Calculated properties

PrNdCu2O2S2 [P4mm] / r²SCAN / electron mass m* in the basal (ab) plane: 0.36 m0 / electron effective mass along c: 0.58 m0
BiZn2VO6 [P-1] / r²SCAN / vibrational Helmholtz energy A_vib at 50 K: 62 meV per atom / vibrational Helmholtz energy A_vib at 100 K: 60 meV per atom / vibrational Helmholtz energy A_vib at 200 K: 48 meV per atom / vibrational Helmholtz energy A_vib at 298 K: 28 meV per atom / vibrational Helmholtz energy A_vib at 600 K: -70 meV per atom / vibrational Helmholtz energy A_vib at 1000 K: -255 meV per atom
Ba2TmCu3O6 [P4/mmm], interstitial O / r²SCAN (remark: 4f moments left out) / binding energy of a single interstitial O atom: 1.10 eV / volume change on inserting one O atom: 0.1 Å3 / change in total magnetization of the cell upon insertion of one O atom: 0.00 μB / absolute value of the volume change upon addition of a single oxygen atom: 0.1 Å3
AgZnGa(11-20) [P3m1], 8.8 Å thick / LDA (remark: doubtful: it includes the strain energy of another functional's geometry) / γ_surf: 0.95 J/m²
Sr5Ag5Zn2 [C2/m] / r²SCAN / volume per atom: 28.8 Å3/atom
B2 MnZn, j: 0.45, double counting: fixed, bands: r2scan, kelvin: 600 / r2SCAN+DMFT at 600 K with J = 0.45 eV and a fixed double counting / resistivity change with the assumed scattering rate scaled by 0.1: 10 % / thermoelectric power factor S²σ of the paramagnetic phase at 600 K from DMFT: 0.2 μW/(cm K²) / electronic thermal conductivity κ_e in the paramagnetic state at 600 K from DMFT: 8.9 W m⁻¹ K⁻¹
La2SiO4(CN2) [P-1], hole-type charge carriers / r2SCAN+SOC / thermopower S with 1e+18 carriers/cm³ at 900 K: 746 μV K⁻¹ / thermopower S with 1e+19 carriers/cm³ at 900 K: 547 μV K⁻¹ / thermopower S with 1e+20 carriers/cm³ at 900 K: 350 μV K⁻¹ / thermopower S with 1e+21 carriers/cm³ at 900 K: 159 μV K⁻¹
Bi6MgO7(PO4)2 [C2] / r²SCAN / EFG V_zz (Mg): 1.89 ×10²¹ V/m² / η_Q(Mg): 0.80 / magnitude of C_Q(Mg): 9.11 MHz / highest ν_NQR(Mg): 2.49 MHz
K2In2GeO6 [C2/m] / r²SCAN / hole effective mass along [010]: 1.6 m0 / m_h at 7° to [100]: 6.0 m0 / m_h* (7° from c*): 26 m0
NaCaAs [F-43m] / HSE06 / calculated energy band gap: 2.36 eV
MgHfN2 [I41/amd], +2.4% uniaxial strain along [100] / M11-L / calculated minimum vertical band gap: 1.271 eV
NiCu3Al2 [Cmmm] / r²SCAN / lightness (L*): 77 / CIE a*: -4 / b* coordinate in CIELAB colour space: -4 / C*_ab: 6
SrAuAs [P-6m2], Zn substituting for Au (site 2 of 2), 1 in 12 / r²SCAN / substitution energy E_sub: 0.82 eV
ScIn2S4 [C2/m] / r²SCAN / net magnetic moment μ: 0.00 μB per atom
rutile SnO2 [P42/mnm], +1.5% biaxial strain in the (100) plane / r²SCAN / hole effective mass m_h* harmonically averaged over directions: 1.499 m0 / strain energy per atom: 4.820 meV per atom / average of the two in-plane principal stresses (tension taken as positive): 4.242 GPa
La2AuZnGe2 [P-6m2] / SOGGA / N(E) within ~0.4 eV of E_F: 0.657 states/eV per atom
YGa2 [P6/mmm] / r²SCAN / formation energy from the elements: -0.77 eV per atom [experiment: formation enthalpy = -204 kJ/mol (by direct synthesis calorimetry)]
CsPrS2 [R-3m], N-for-S substitution, at the defect's most favorable μ limit / r2SCAN+rVV10 with HSE06 band edges (remark: further charges may be stable) / defect formation energy of the +2 charge state for E_F at the valence band edge: -0.02 eV / defect formation energy of the +1 charge state for E_F at the valence band edge: 1.00 eV / defect formation energy of the 0 charge state for E_F at the valence band edge: 2.11 eV / defect formation energy of the -1 charge state for E_F at the valence band edge: 3.11 eV
Os2TaAl [Fm-3m] / r²SCAN / volume per atom: 14.8 Å3/atom
single-layer BiOBr on an Ir(111) electrode / r2SCAN+rVV10 with HSE06 band edges (remark: this method failed a lab check: a barrier's change between two contacts, against spectra) / p-SBH: 3.06 eV
K3PbCe2S6 [C2/m] / r2SCAN+rVV10 / DOS at the Fermi level (SOC included): 0.90 per eV per atom
K2ZnHfO4 [I-4] / r²SCAN / atomization energy per atom with SOC: 4.96 eV per atom
Ca3Ag2Zn7 [R-3m] / r²SCAN (remark: metallic, and in good metals electrons carry most of the heat) / bulk modulus divided by modulus of rigidity: 2.16 / longitudinal sound velocity: 4.22 km/s / transverse sound velocity: 2.26 km/s / mean sound velocity v_m: 2.52 km/s / Θ_D: 282 K / κ_ph,min: 0.68 W m⁻¹ K⁻¹
CuMgCdInSe4(103) [I-4] / r2SCAN+rVV10 / γ_surf: 0.63 J/m²